Simulation summary

crystal, space group, case, method, remark, result, observed
BaAgAuGeSe4, C2, -, r2SCAN+SOC, "The undoped crystal's own electrons and holes change the coefficient by 10 μV/K or more up to 10¹⁸ per cm³ at 600 K and up to 10¹⁹ at 900 K, and the second set's often at heavier doping and lower temperature too. Those values hang on the gap, and on giving electrons and holes the same relaxation time. r2SCAN usually makes a gap too narrow. HSE06 gives these bands a gap of 0.81 eV", undoped electrical conductivity over relaxation time at 300 K 0.00063 ×10¹⁸ per Ω m s; undoped electrical conductivity over relaxation time at 600 K 0.073 ×10¹⁸ per Ω m s; undoped electrical conductivity over relaxation time at 900 K 0.46 ×10¹⁸ per Ω m s, -
Sr2Mn(BO3)2, C2/m, -, r2SCAN+SOC, -, magnetic anisotropy energy density 0.012 MJ/m³; magnetocrystalline anisotropy energy 0.0099 meV per magnetic atom, -
hexagonal BaBr2, -, uniaxially strained by -3% along [1-100], TM, -, cell volume per atom 32.9 Å3/atom, unstrained BaBr2 (Pnma): volume = 33.90 Å³/atom (diffraction)
Y2N, "R-3m, #166", -, r2SCAN meta-GGA, -, formation energy per atom -1.24 eV atom⁻¹, -